Simulation summary

Within r²SCAN, Ba<sub>2</sub>BiO<sub>6</sub>Sc [Fm-3m] is found to have a bulk over shear modulus of 1.56, a longitudinal sound speed of 6.03 km/s, a transverse sound speed of 3.55 km/s, a mean sound speed of 3.93 km/s, a Debye temperature of 477 K and a minimum lattice thermal conductivity of 1.2 W/(m K).

Within LDA, CuAu-ordered copper aluminum selenide is found to have a volume of 20.7 Å³ per atom. As measured, CuAlSe2 (I-42d) has a volume of 21.54 Å³/atom (diffraction).